Q: What does DFT-HSE06 give for HNb<sub>2</sub> in C2/m, monoclinic?
A: The atomic volume is 13 Å³/atom.

Task: estimate the DFT-r2SCAN result for O<sub>4</sub>Rb<sub>3</sub>Rh<sub>2</sub> in Cmcm, orthorhombic.
Answer: atomic volume 19 Å³/atom

Q: What does r2SCAN+rVV10 give for BiPd<sub>2</sub>S<sub>6</sub>Zr in P-3m1, trigonal?
A: The atomic volume is 22 Å³/atom.

Experiment gives YInO3 (P63cm) at ambient pressure a volume of 13.86 Å³/atom (diffraction).
Task: estimate the PET-MAD-S 1.6+D3(BJ) (machine-learned potential) result for orthorhombic perovskite yttrium indium oxide (4.5 GPa).
Answer: atomic volume 12 Å³/atom

Q: What does r2SCAN+D4 give for CdGeLi<sub>2</sub> in Fm-3m, cubic?
A: The atomic volume is 16 Å³/atom.

Q: What does r2SCAN+U give for Mn<sub>2</sub>O<sub>5</sub>Si in Pnnm, orthorhombic?
A: The atomic volume is 12 Å³/atom.

Task: estimate the r2SCAN+rVV10 result for C<sub>12</sub>H<sub>11</sub>N<sub>3</sub>OS in P-1, triclinic.
Answer: atomic volume 9 Å³/atom

Task: estimate the PET-MAD-S 1.6+D3(BJ) (machine-learned potential) result for Be2Zn3Se5 in R3m.
Answer: atomic volume 20 Å³/atom

Experimentally, TiMn2 (P63/mmc) has a volume of 13.38 Å³/atom (diffraction).
Q: What does DFT-r2SCAN give for TiMn2 in P63/mmc?
A: The atomic volume is 14 Å³/atom.

Task: estimate the r2SCAN+rVV10 result for C11H12F3NO2 in P21.
Answer: atomic volume 9 Å³/atom

Experimentally, unstrained SiC (R3m) has a volume of 10.36 Å³/atom (diffraction).
Task: estimate the DFT-PBEsol result for 87R-silicon carbide ((11-20)-plane biaxial strain: +1.2%).
Answer: atomic volume 11 Å³/atom

Experimentally, InKS2 (C2/c) has a volume of 27.91 Å³/atom (diffraction).
Q: What does r2SCAN+rVV10 give for InKS<sub>2</sub> in C2/c, monoclinic?
A: The atomic volume is 28 Å³/atom.

Task: estimate the BEEF-vdW result for AlGa<sub>3</sub>NPSb<sub>2</sub> in Pm, monoclinic.
Answer: atomic volume 22 Å³/atom

Q: What does DFT-r2SCAN give for As<sub>4</sub>HfPd<sub>4</sub>TiZr in Pm, monoclinic?
A: The atomic volume is 18 Å³/atom.

Q: What does r2SCAN+rVV10 give for CaCl<sub>5</sub>Cs<sub>2</sub>Tl in P4/mmm, tetragonal?
A: The atomic volume is 35 Å³/atom.

Task: estimate the DFT-r2SCAN result for AgS<sub>3</sub>SrY in Pnma, orthorhombic.
Answer: atomic volume 23 Å³/atom